Calculated properties

With DFT-r2SCAN, we obtain for orthorhombic PdRuO₄ (Cmmm) a ρ_calc of 7.06 g/cm³.

With PBEsol+DMFT, we obtain for cubic TiTa₂Ru (F-43m) (9 GPa) a largest local d moment surviving at long times in the paramagnet of 0.093 Bohr magnetons, a largest unscreened (instantaneous) d-shell local moment of 1.588 Bohr magnetons and a quasi-particle mass in units of the bare band mass of 1.061.

With rVV10, we obtain for tetragonal Co₂B (I4/mcm) a V/N of 8.8 A^3/atom. In the lab, Co2B (I4/mcm) shows a volume of 8.85 Å³/atom (diffraction).

Calculations on rhombohedral InGaGe₂Te (R3m) with r²SCAN+rVV10 yield a magnetic moment per atom of 0.00 μB/atom.

With r²SCAN+U shifted to the HSE06 gap, we obtain for triclinic Ba₆Co₅O₁₅ (P1) a long-wavelength index of refraction of 2.25, an ε_∞ of 5.07, an optical constant n at 589 nm of 2.40, a long-wavelength refractive-index anisotropy of 0.233, a double refraction for 589 nm light of 0.322 and a photon energy hν at the 1 per micron onset of direct absorption of 2.76 eV.

With DFT-r2SCAN, we obtain for hexagonal V₄MoS₈ (P6₃/mmc) a DOS at the Fermi level of 0.068 per eV per atom.

With DFT-PBEsol, we obtain for orthorhombic MnFe₄Ni (Amm2) a V/N of 10.9 A^3/atom.

Calculations on tetragonal ordered Sr₀.₅Ca₀.₅RuO₃ (P4/mmm) (using the SrCaSn₂O₆ cell parameters) with DFT-r2SCAN yield a DOS within ~0.2 eV of E_F of 0.262 states/eV per atom, a spin polarization near E_F of -55.09 % and a maximum atom-resolved spin moment of 1.614 Bohr magnetons.

Calculations on double hexagonal close-packed Pr with DFT-r2SCAN yield a shortest Pr–Pr distance of 3.71 Å.

Calculations on monoclinic Ge₃TiO₈ (P2/m) with PET-OMAD-S (machine-learned potential) yield a G_VRH of 125.0 GPa, a VRH Young's modulus of 316.3 GPa, a Voigt-Reuss-Hill Poisson ratio ν_VRH of 0.265, a polycrystalline longitudinal sound velocity of 8.319 km s⁻¹, a polycrystalline transverse sound velocity of 4.706 km s⁻¹ and an elastic-constant Debye temperature T_D of 731.9 K.

Calculations on Mg-site Sm in ordered inverse spinel Mg₂TiO₄ (crystallographic site 4c, frac. coords. [0.25, 0.25, 0.38]) with r²SCAN with HSE06 band edges (remark: further charges may be stable; 4f levels left out) yield a (+1/0) charge transition level above the VBM of 4.21 eV and a (+1/0) charge transition level below the CBM of 1.03 eV.

With AM05, we obtain for cubic Ca₂ZnSn (Fm-3m) a G_VRH of 28.85 GPa, a VRH Young's modulus of 69.23 GPa, an elastic stiffness coefficient c11 of 65.58 GPa, an elastic stiffness coefficient c12 of 24.85 GPa, an elastic stiffness coefficient c44 of 36.44 GPa and a Voigt-Reuss-Hill Poisson ratio ν_VRH of 0.200.

With DFT-r2SCAN, we obtain for hexagonal ordered WSe₁.₅S₀.₅ (P-6m2) an ordinary index of refraction n_o (E ⊥ c) of 3.774 and a refractive index n_c (E ∥ c) of 2.475.

With DFT-r2SCAN, we obtain for LiAlSi₄O₁₀ petalite a CBM effective mass of 0.54 m_e.

With r²SCAN+U, we obtain for triclinic Co₂Fe₃V(PO₄)₆ (P1) a VBM offset between the two spin channels of 0.18 eV and a CBM offset between the two spin channels of 0.00 eV.

With DFT-r2SCAN, we obtain for rhombohedral Fe₃Co₃Si₂ (R3m) a ρ_calc of 7.66 g/cm³, an energy relative to competing phases of -2 meV/atom, a crystal binding energy relative to isolated atoms of 5.07 eV per atom and an electronic density of states at the Fermi level N(E_F) of 0.18 per eV per atom.

With r²SCAN+rVV10 with HSE06 band edges, we obtain for a CdSe(111)A (F-43m)/LaSeF(0001) (P6₃/mmc) heterostructure a VBO (CdSe relative to LaSeF) of 0.08 eV and a CBO (CdSe relative to LaSeF) of -0.98 eV.

Calculations on hexagonal Hf₄Al₃C₆ (P6₃/mmc) with DFT-r2SCAN yield an imaginary dielectric function ε_2 (interband only) at 3 eV of 9.3 and an imaginary dielectric function ε_2 (interband only) at 5 eV of 8.7.

With MACE-MPA-0+D3(BJ) (machine-learned potential), we obtain for rhombohedral Sr₃Lu₄O₉ (R32) a G_VRH of 59.00 GPa, a VRH Young's modulus of 152.4 GPa, an elastic stiffness coefficient c11 of 217.9 GPa, an elastic stiffness coefficient c12 of 97.73 GPa, an elastic stiffness coefficient c13 of 57.87 GPa and an elastic stiffness coefficient c33 of 237.3 GPa.

Calculations on an In₄Se₃(010) (Pnnm)/AlInAs₂(100) (P-4m2) [zincblende (110)] heterostructure with r²SCAN+rVV10 with HSE06 band edges yield a VBO (In₄Se₃ relative to AlInAs₂) of 0.203 eV and a CBO (In₄Se₃ relative to AlInAs₂) of -0.572 eV.

Calculations on Pt(111) in contact with WO₃(−101) with r²SCAN+rVV10 with HSE06 band edges yield a Schottky barrier Φ_n of 0.11 eV.

Calculations on monoclinic Na₃Mg₂SbS₆ (C2/m) with r²SCAN+rVV10 yield a ρ_calc of 3.01 g/cm³, an energy relative to competing phases of -18 meV/atom and a crystal binding energy relative to isolated atoms of 3.57 eV per atom.

With DFT-r2SCAN, we obtain for cubic Rh₂Si (Fm-3m) an unscreened Drude plasma energy of 7.85 eV, an energy of the lowest-lying plasmon of 19.79 eV, a Q_LSP (−ε′/ε″) at 633 nm of 0.77, a total solar absorptance of an opaque surface of 29 %, a visible light transmittance of a 10 nm film of 36 % and an average imaginary part of the interband relative permittivity (800–2500 nm) of 18.

With DFT (LDA), we obtain for the (100) face of tetragonal BeZnSn₂As₄ (I-4) (slab thickness = 11.4 Å) a surface EA of 4.18 eV.

With DFT-r2SCAN, we obtain for cubic Li₃Pd₄Al (Im-3m) (spin-orbit: if heavy) a ρ(300 K) for 8 nm × 8 nm wire (r2SCAN, SOC-corrected where applicable) of 22.3 μΩ cm.

With DFT-r2SCAN, we obtain for tetragonal YNi₂Ga₂ (I4/mmm) a V_zz at the Ga nucleus of 3.20 ×10²¹ V/m², a η of the EFG at Ga of 0.00, a Ga quadrupolar coupling magnitude of 13.3 MHz and a highest-frequency Ga NQR line of 6.63 MHz.

With DFT-r2SCAN, we obtain for hexagonal ordered Mg₀.₅Zn₄.₅Ag (P6/mmm) a V_zz at the Mg nucleus of -0.21 ×10²¹ V/m², a η of the EFG at Mg of 0.00, a Mg quadrupolar coupling magnitude of 1.02 MHz, a highest-frequency Mg NQR line of 0.305 MHz, a V_zz at the Ag nucleus of 3.60 ×10²¹ V/m² and a η of the EFG at Ag of 0.00.

Calculations on C9H11FN2O3 (P-1) with r²SCAN+rVV10 shifted to the HSE06 gap yield a photon energy hν at the 1 per micron onset of direct absorption of 4.12 eV, a computed energy difference ΔE (absorption onset minus band gap) of 0.00 eV, a photon energy hν at the 10 per micron onset of direct absorption of 4.12 eV, an α_direct at λ = 589 nm of 0.00 per μm and an ideal solar cell efficiency for a 0.5 μm thick absorber with direct absorption only of 0.0 %.

With DFT-r2SCAN, we obtain for GdScO3 (P63cm) a ρ_calc of 6.04 g/cm³, an energy relative to competing phases of 29 meV/atom and a crystal binding energy relative to isolated atoms of 7.09 eV per atom. When GdScO3 (perovskite, Pnma) is measured, the density is 6.638 g/cm³ (from unit-cell volume).

With r²SCAN+U, we obtain for AgV2(PO4)3 (R-3c) a hull distance of 0.0 meV/atom and a ρ_calc of 3.65 g/cm³.

Calculations on LiBa2CoH6 (P-3m1) with DFT-r2SCAN yield a V/N of 12.6 A^3/atom.

Calculations on rhombohedral NbGaF₆ (R-3) with DFT-HSE06 yield a computed band gap of 4.36 eV.